{"formula": "Mg5SSeTe3", "sg": "R3m", "case": "[0001] axis strained uniaxially by -0.8%", "xc": "r²SCAN", "E_strained − E_unstrained [meV per atom]": 0.352, "uniaxial stress (tension positive) [GPa]": -0.470}
{"formula": "ordered inverse spinel dizinc stannate", "sg": "P4_122", "xc": "r²SCAN", "effective mass of electrons [m₀]": 0.25, "experiment": "Zn2SnO4 (Fd-3m): electron mass = 0.23 m_e"}
{"formula": "NaGa(CO3)2", "sg": "R-3", "xc": "HSE", "calculated bandgap energy [eV]": 5.93}
{"formula": "PtCu3Au2", "sg": "Cmmm", "xc": "r²SCAN", "worst-axis ρ_0λ [×10⁻¹⁶ Ω m²]": 11.5}
{"formula": "BaAlSi", "sg": "Pnma", "xc": "r²SCAN", "occupation n_5p per Ba atom": 6.0, "centroid of the occupied Ba 5p PDOS (E_F = 0) [eV]": -13.95, "occupation n_3p per Al atom": 2.3, "centroid of the occupied Al 3p PDOS (E_F = 0) [eV]": -3.46, "occupation n_3p per Si atom": 3.5, "centroid of the occupied Si 3p PDOS (E_F = 0) [eV]": -2.52}
{"formula": "chalcopyrite CuBS2", "xc": "r²SCAN", "powder d_eff [pm/V]": 6.23, "largest nonlinear optical coefficient d with fundamental and second harmonic polarised in the same direction [pm/V]": 8.51, "Miller δ [pm/V]": 0.020}
{"formula": "Ir3Si4(100) [Pnma]/GeS(100) [Pnma] interface", "xc": "r2SCAN+rVV10", "remark": "this method failed a lab check: work of separation", "work of separation [J m⁻²]": 1.38}
{"formula": "C17H12F4O", "sg": "P-1", "xc": "HSE", "calculated direct band gap [eV]": 3.52, "calculated band-gap energy (incl. SOC) [eV]": 3.47}
{"formula": "BaCaLaSbO6", "sg": "P-1", "xc": "r²SCAN", "elastic modulus c11 [GPa]": 191, "elastic modulus c12 [GPa]": 119, "elastic modulus c13 [GPa]": 79.0, "elastic modulus c22 [GPa]": 189, "elastic modulus c23 [GPa]": 95.9, "elastic modulus c33 [GPa]": 205}
{"formula": "PbAlF5", "sg": "I4/m", "xc": "r2SCAN shifted to the HSE06 gap", "static refractive index n(0)": 1.61, "high-frequency relative permittivity": 2.60, "refractive index at 589 nm": 1.63, "Δn (long-wavelength limit)": 0.009, "Δn at 589 nm": 0.009, "Abbe value": 53}
{"formula": "Mn2RhSe4", "sg": "Cm", "case": "temp. 300 K", "xc": "r²SCAN", "phonon frequency below which 50% of the heat is carried for a grain size of 100 nm [cm-1]": 53, "phonon frequency below which 90% of the heat is carried for a grain size of 100 nm [cm-1]": 110}
{"formula": "NbRuAl", "sg": "P-6m2", "xc": "GGA-PBEsol", "D(E) averaged from about 0.2 eV below to about 0.2 eV above E_F [states/eV per atom]": 0.887, "Fermi-surface average of v_F [10⁵ m/s]": 3.842, "G_H [GPa]": 30.45, "modulus of elasticity (Hill average) [GPa]": 86.97, "C11 [GPa]": 310.4, "C12 [GPa]": 202.2}
{"formula": "Sr2NiRuO6", "sg": "P4/mnc", "xc": "r2SCAN+U", "saturation magnetization [T]": 0.39, "spin polarization at E_F [%]": 100}
{"formula": "MoO(P2O7)", "sg": "C2/m", "xc": "r2SCAN+rVV10", "averaged Mo self-IFC [N/m]": 765, "averaged P self-IFC [N/m]": 970, "averaged O self-IFC [N/m]": 374}
{"formula": "Na3MoO3F3", "sg": "R3", "xc": "GGA-PBEsol", "mean atomic volume [A^3/atom]": 13.3, "experiment": "volume = 13.31 Å³/atom (diffraction)"}
{"formula": "Ag5Si", "sg": "P-62m", "xc": "GGA-PBEsol", "lowest zone-centre optic mode frequency (negative when imaginary) [cm-1]": 76.11}
{"formula": "dihafnium silicide (Hf2Si)", "sg": "I4/mcm", "xc": "HSE", "remark": "doubtful", "D(E) averaged from about 0.4 eV below to about 0.4 eV above E_F [states/eV per atom]": 0.260}
{"formula": "boron monoarsenide (BAs)", "sg": "P4_2/mnm", "case": "at the lattice parameters of BP", "xc": "HSE", "mean nearest-neighbour distance [Å]": 1.933, "mean distance d_avg of the 4 nearest atoms from the As site [Å]": 1.962}
{"formula": "Na5Hf2F13", "sg": "C2/m", "case": "V(F) defect, on the 8j site with fractional coordinates 0.13, 0.27, 0.93", "xc": "HSE", "remark": "further charges may be stable", "trap level E_t − E_v (0/+) [eV]": 7.50, "trap depth E_c − E_t (0/+) [eV]": 1.52, "trap level E_t − E_v (-/0) [eV]": 8.45, "trap depth E_c − E_t (-/0) [eV]": 0.58}
{"formula": "HgSn2ZnTe4", "sg": "C2/m", "xc": "GGA-PBEsol", "formation enthalpy [eV atom⁻¹]": -0.20}
{"formula": "Na2MgPb", "sg": "P6_3/mmc", "xc": "r²SCAN", "vib. free energy (50 K) [meV per atom]": 22, "vib. free energy (100 K) [meV per atom]": 16, "vib. free energy (200 K) [meV per atom]": -10, "vib. free energy (298 K) [meV per atom]": -47, "vib. free energy (600 K) [meV per atom]": -206, "vib. free energy (1000 K) [meV per atom]": -476}
{"formula": "FeCo4Al5", "sg": "P4/mmm", "xc": "r²SCAN", "maximum phonon frequency [cm-1]": 432, "mean phonon frequency [cm-1]": 277, "Debye temperature θ_D from the average phonon frequency [K]": 532, "largest frequency gap in the phonon band structure [cm-1]": 12, "ZPE [meV per atom]": 51.6, "constant-volume specific heat (Cv, 298 K) [kJ/(kg K)]": 0.500}
{"formula": "EuHgGeSe4", "sg": "Ama2", "xc": "r2SCAN+rVV10", "shear modulus μ [GPa]": 20.0, "Young's modulus of elasticity [GPa]": 51.1, "Poisson ratio (ν)": 0.28, "density [g/cm^3]": 6.54, "bulk modulus B [GPa]": 36.7, "universal elastic anisotropy index": 0.47, "experiment": "density = 6.606 g/cm³ (orthorhombic, calculated from X-ray cell)"}
{"formula": "TiSi2/BeTe(001) stack", "xc": "r²SCAN", "γ_int [J m⁻²]": 1.28}
{"formula": "Bi2O3", "sg": "P21/c", "xc": "r²SCAN", "average ħω_LO [meV]": 45}
{"formula": "C16H13Cl2N3S", "sg": "C2/c", "xc": "r2SCAN+rVV10", "magnitude of the Cl quadrupole coupling constant [MHz]": 71.2, "highest ν_NQR(Cl) [MHz]": 35.7}
{"formula": "V2O3F", "sg": "Cmcm", "xc": "r2SCAN+U", "fractional change in magnetic moment per fractional change in volume": 0.20, "bulk modulus B [GPa]": 115}
{"formula": "ScNb2Zn6", "sg": "P6/mmm", "xc": "r²SCAN", "remark": "metallic, and in good metals electrons carry most of the heat", "B/G": 1.51, "speed of sound (longitudinal) [km/s]": 5.67, "transverse acoustic velocity [km/s]": 3.37, "Debye velocity [km/s]": 3.73, "θ_Debye [K]": 443, "minimal lattice thermal conductivity (k_min) [W/(m K)]": 1.1}
{"formula": "C5N4", "sg": "R3c", "case": "(10-11) surface", "xc": "r²SCAN", "γ_surf [J m⁻²]": 0.11}
{"formula": "Rb2PtClF3", "sg": "Amm2", "xc": "r²SCAN", "m_h* (∥ a) [m₀]": 0.50}
{"formula": "BaCuZn4", "sg": "C2/m", "xc": "r²SCAN", "barium electric field gradient (V_zz) [×10²¹ V/m²]": 14.1, "asymmetry parameter η of the Ba EFG tensor": 0.45, "magnitude of the Ba quadrupole coupling constant [MHz]": 80.3, "highest ν_NQR(Ba) [MHz]": 41.5, "copper electric field gradient (V_zz) [×10²¹ V/m²]": -0.63, "asymmetry parameter η of the Cu EFG tensor": 0.63}
{"formula": "Ag2Cr3TaS8", "sg": "R-3m", "case": "spins 120° order", "xc": "GGA-PBEsol", "mean nearest-neighbour distance [Å]": 2.395}